Computed values

ZrNbSe (P4/nmm) | r²SCAN | enthalpy of formation -0.95 eV per atom
cubic double perovskite Sr2AlNbO6, at 300 K | r²SCAN | median phonon mean free path for heat conduction 6.5 nm | median group velocity of heat-carrying phonons 3.6 km s⁻¹ | median phonon scattering time for heat-carrying modes 1.8 ps
BiMnS2Cl (Pnma) | r²SCAN (remark: without LO-TO splitting) | top zone-centre optical mode 317 cm⁻¹
Tl2Pb2OsO6 (C2/m) | r²SCAN | enthalpy of formation -1.02 eV per atom
Cd5OS4 (I-4m2), Tb on Cd's site, site 4e at 0 0 0.22, in the growth that favours it most | r2SCAN with HSE06 band edges | energy of defect formation with the Fermi level at the gap centre 0.68 eV
HfZrSe3Te (P3m1), -2.25% uniaxial strain along [1-100] | HSE06+D3(BJ) | DOS within ~0.2 eV of E_F 0.131 states/eV per atom | ΔE vs. the undeformed cell 4.341 meV atom⁻¹ | uniaxial tensile stress (negative in compression) -2.503 GPa
Mg3Nb6O11 (P-3m1), start: r²SCAN | GW (G₀W₀@r2SCAN) | theoretical E_g 1.21 eV
YAgCr2O8 (I-4) | r²SCAN | ratio of bulk to shear moduli (K/G) 2.61 | longitudinal sound velocity 5.66 km s⁻¹ | transverse wave speed c_T 2.85 km s⁻¹ | average acoustic velocity 3.19 km s⁻¹ | Debye temperature 415 K | amorphous limit of the lattice thermal conductivity 1.2 W/(m·K)
beta-Si3N4 (P63/m), P_{Si}-O_{i} associate | r²SCAN (remark: the host may rearrange around P_Si–O_i(-3)) | metastable (2-/3-) level relative to the valence band maximum 3.24 eV
Sc5GeS4 (I4/m) | r²SCAN | average atomic basin volume of scandium from Bader analysis 10.9 Å^3 | average atomic basin volume of germanium from Bader analysis 28.6 Å^3 | average atomic basin volume of sulfur from Bader analysis 25.2 Å^3
La2MgCu2 (P4/mbm) | r²SCAN | λ_e-ph 0.75 | percentage of the electron-phonon coupling constant λ from the three lowest branches 22 % | superconducting critical temperature T_c 3.1 K | T_c^aniso 3.2 K | superconducting transition temperature from the McMillan formula 3.4 K | T_c^AD 3.5 K
Mg0.75Zn0.25SiP2 (I-42d), random alloy | HSE | energy of the lowest conduction band near the k-point (0.1, 0, 1) above the valence-band top 2.37 eV
LiNO2·H2O (P21/c) | r2SCAN+rVV10 (remark: without LO-TO splitting) | top zone-centre optical mode 3444 cm⁻¹
BaAl2SiS6 (P1) | r²SCAN (remark: signs depend on the cell's orientation) | SHG coefficient d11 6.81 pm/V | SHG coefficient d23 -5.41 pm/V | SHG coefficient d22 4.47 pm/V | SHG coefficient d12 -4.19 pm/V | SHG coefficient d33 4.16 pm/V | SHG coefficient d16 3.80 pm/V
ordered Ge0.1875Si0.8125 (P1) | r2SCAN+SOC (remark: The undoped crystal's own electrons and holes change the coefficient by 10 μV/K or more up to 10¹⁹ per cm³ at 900 K, and the second set's often at heavier doping and lower temperature too. Those values hang on the gap, and on giving electrons and holes the same relaxation time. r2SCAN usually makes a gap too narrow. HSE06 gives these bands a gap of 1.07 eV) | intrinsic electron or hole concentration at 600 K 6e+16 per cm³ | intrinsic electron or hole concentration at 900 K 1.3e+18 per cm³
Ca2Pd2Bi3 (C2/m) | r2SCAN+rVV10 | N(E_F) 0.44 per eV per atom
NiAs-type CuSn | r²SCAN | orbital-resolved DOS at E_F for Cu 3d (eV⁻¹ per Cu atom) 0.091 | orbital-resolved DOS at E_F for Sn 5s (eV⁻¹ per Sn atom) 0.088 | orbital-resolved DOS at E_F for Sn 5p (eV⁻¹ per Sn atom) 0.37
Ag5IO6 (R-3c), on the r2SCAN structure | LC-ωPBE | theoretical smallest valence-to-conduction band separation at the same k-point 6.36 eV; vs experimental value: band gap 1.4 eV (optical)
Y4Fe4Al (C2/m) | r²SCAN | incompressibility 68 GPa
(110)-oriented B2NP surface (Pmc21), 10.0 Å film | GGA-PBEsol | surface ionization potential (IP) 5.14 eV
Co3Ru (P63/mmc) | r²SCAN | average atomic basin volume of cobalt from Bader analysis 10.6 Å^3 | average atomic basin volume of ruthenium from Bader analysis 14.8 Å^3
Pr2Pt2In (P4/mbm) | r²SCAN | unscreened plasma frequency 4.00 eV | √⟨v_F²⟩ 4.77 ×10⁵ m/s | figure of merit ρ_0λ 16.1 ×10⁻¹⁶ Ω m² | lowest Drude plasma frequency 3.83 eV | largest principal plasma frequency 4.33 eV | ρλ product along the best axis 15.1 ×10⁻¹⁶ Ω m²
Sr2SeS (P4/nmm) | r2SCAN+rVV10 | minimum strontium–sulfur bond distance d_min 2.99 Å | minimum strontium–selenium bond distance d_min 3.07 Å
SnGeSeTe (R3m), at 1 GPa | TASK | theoretical E_g 0.79 eV
RaLaCuO2(BO3) (P4bm) | r2SCAN+U | largest spin magnetic moment in an atom-centered sphere 0.59 Bohr magnetons | average spin splitting in the highest 1 eV of occupied states 0.014 eV | average spin splitting in the lowest 1 eV of unoccupied states 0.011 eV | stabilization energy of the best altermagnetic state over the best competing magnetic state 0.0 meV per magnetic atom
Ca3Ag2 (P4/mbm) | r²SCAN | color coordinate L* 88 | a* coordinate in CIELAB color space 1 | CIELAB b* 4 | C* value in CIELAB color space 4
(110)-oriented Fe6CoPt2Ni surface (P4mm), 7.7 Å film | r²SCAN | magnetic moment per atom 2.15 μB/atom
TiIrPtZn (I-4m2) | r²SCAN | phonon energy ħω below which 50% of the resistivity ρ(77 K) arises 12 meV
weberite-type La3TaO7 (Cmcm), Be_{i} | r2SCAN, against HSE06's band edges | ionization energy of the deepest defect level, measured from the nearer band edge 0.71 eV
La4AuBr5 (C2/m) | r2SCAN+rVV10 | La 5d electron count per atom (filled states) 2.0 | lanthanum 5d band centre (filled states only, Fermi level at zero) -2.62 eV | La 4f electron count per atom (filled states) 0.2 | lanthanum 4f band centre (filled states only, Fermi level at zero) -2.96 eV | Au 5d electron count per atom (filled states) 9.3 | gold 5d band centre (filled states only, Fermi level at zero) -5.36 eV
BaZnOS (Cmcm), V_{Zn}^{×}, Zn-rich | r²SCAN | change in net magnetic moment 0.0 Bohr magnetons
MnFeSe2 (I-42d) | HSE | maximum on-site magnetic moment 4.40 Bohr magnetons | J_s 0.12 T | FM stabilisation energy against the most favourable competing order -98 meV per magnetic atom